Computed values

simple cubic Sb by PBE+D3(BJ) -> V/N 28.7 A^3/atom [lab value: volume = 31.55 Å³/atom (diffraction)]
monoclinic HfS3 (P21/m, monoclinic) by r²SCAN+D4 -> calculated direct band gap 1.52 eV [lab value: HfS3 (monoclinic ZrSe3-type, P21/m): smallest direct gap = 2.3 eV (nanostructure, UV-vis-NIR absorption)]
lautite (CuAsS) by r2SCAN -> unit-cell parameter a 11.34 Å, b lattice parameter 3.770 Å, c-axis length 5.411 Å, crystallographic density Dx 4.897 g cm⁻³, average nearest-neighbor distance 2.270 Å [lab value: a = 11.347, b = 3.753, c = 5.453 Å (298 K, diffraction, on the paper's own axes); CuAsS (lautite, Pna21): density = 4.9 g/cm³]
hexagonal ordered GaSe0.5S0.5 (P63mc, hexagonal) by PBE+D3(BJ) (remark: doubtful) -> mean clamped-ion dielectric constant 7.173, direction-averaged n(0) 2.678 [lab value: GaSe0.5S0.5 (alloy, P63/mmc): electronic permittivity = 6.21 (single-oscillator fit of optical refractive index)]
monoclinic YAl3O6 (C2/m, monoclinic), -1.2% equibiaxial strain in (001) by PBE -> strain-induced change in total energy 3.707 meV atom⁻¹, ⟨σ∥⟩ (tension positive) -4.043 GPa
Rb2NaInF6 (Fm-3m) by PBEsol -> crystallographic density Dx 4.296 g cm⁻³, average nearest-neighbor distance 2.295 Å, unit-cell parameter a 8.678 Å, mean distance between the rubidium site and the 12 closest atoms 3.070 Å [lab value: a = 8.674 Å (cubic elpasolite)]
orthorhombic LiVO(AsO4) (Cmme, orthorhombic) by r²SCAN+U -> ΔEf -2.04 eV atom⁻¹
Bi2AlCrO6 (P21/c) by r²SCAN+U -> ΔEf -2.09 eV atom⁻¹
orthorhombic Mo3NiB3 (Cmcm, orthorhombic) by r2SCAN -> solar-weighted absorptance of a planar surface 40 %, −ε′/ε″ (633 nm) 0.00, reflectance R at λ = 633 nm 59 %, light transmittance τv of a layer of thickness 10 nm under daylight illumination 17 %, ΔR between polarizations at 633 nm 7 points, median-to-maximum ratio of the plasma frequencies along the three principal axes 0.97
hexagonal Cs2RbK(O2)2 (P-6m2, hexagonal) by HSE06 -> calculated band gap 3.20 eV
orthorhombic Ni3MnO4 (Cmmm, orthorhombic) by r²SCAN+U -> average linear thermal expansion coefficient at 300 K from r2SCAN+U in the full quasi-harmonic approximation 10.4 ppm/°C, fraction of the positive contribution to thermal expansion canceled by modes with negative Grüneisen parameters at 300 K (r2SCAN+U) 0.0 %
CsKNaAs (F-43m) by r2SCAN -> V/N 31.9 A^3/atom